Simulation summary

Crystal, Symmetry, System, Theory, Cell volume per atom [A^3/atom], lab value
ThTeF₂, Pmmn, under uniaxial strain of -1.6% in the [001] direction, DFT (PBEsol), 18.8, -
Pd₄Sc₂LuSi₄, Immm, -, r2SCAN meta-GGA, 16.4, -
Al₂MgSiN₄, I-42m, -, r2SCAN meta-GGA, 10.5, -
Mg3PN, Pnma, -, r2SCAN meta-GGA, 14.4, -
SnTi₂, P6₃/mmc, P = 12 GPa, DFT-LDA, 15.9, SnTi2 (P63/mmc) at ambient pressure: volume = 17.81 Å³/atom (diffraction)
Cs2Hg2Se3, C2/m, -, DFT (PBEsol), 34.7, -
In₄P₆S₁₈, P2₁/c, -, r²SCAN+rVV10, 22.5, volume = 22.39 Å³/atom (diffraction)
Hg₂Ge₂AsP₃, C2, -, r2SCAN meta-GGA, 23.1, -
LuCsS₂, R-3m, -, r²SCAN+rVV10, 27.3, -
Sr₂MgB₂O₆, R-3m, -, r2SCAN meta-GGA, 11.3, "Sr2MgB2O6 (C2/m): volume = 11.35 Å³/atom (113 K, diffraction)"
AgTi, R-3m, -, HSE06 hybrid DFT, 17.2, AgTi (P4/mmm): volume = 17.17 Å³/atom (diffraction)
B4As3S4, P312, -, r²SCAN+rVV10, 17.9, -